Within PBEsol, AlBN₂ (P4̄m2) (+3% (001) biaxial strain) is found to have a volume of 8.4 Å³ per atom.

Within HSE06, Na₂AgInF₆ (R3) is found to have a volume of 14.6 Å³ per atom.

Within r2SCAN, Pt₂RhSi (C2/m) is found to have a volume of 14.3 Å³ per atom.

YPb₃ (Pm3̄m) was studied in PET-OMAD-S (machine-learned potential), where its volume equals 27.8 Å³ per atom. Measurements on it find a volume of 27.89 Å³/atom (diffraction).

Within PBEsol, hexagonal Ag2O (P-3m1) is found to have a volume of 13.7 Å³ per atom. When Ag2O (Pn-3m) is measured, the volume is 17.98 Å³/atom (diffraction).

Ta₂ZrC₃ (I4/mmm) was studied in PET-OMAD-S (machine-learned potential), where its volume equals 11.4 Å³ per atom.

IrOF (Pmn2₁) was studied in r2SCAN, where its volume equals 11.5 Å³ per atom.

Within r2SCAN, AuTi₅N₄ (R3̄m) is found to have a volume of 11.0 Å³ per atom.

Ge₂STe (R3̄m) was studied in PBE, where its volume equals 23.5 Å³ per atom.

Within r2SCAN+U, SrNiO2 (Cmcm) (no spin) is found to have a volume of 13.8 Å³ per atom. In experiments on SrNiO2 (Cmcm), the volume is 14.34 Å³/atom (diffraction).

AgZn (Pnma) was studied in r2SCAN, where its volume equals 15.6 Å³ per atom. When AgZn (Pm-3m) is measured, the volume is 15.72 Å³/atom (diffraction).

CaHf₂TaN₅ (Cm) was studied in PBEsol, where its volume equals 12.9 Å³ per atom.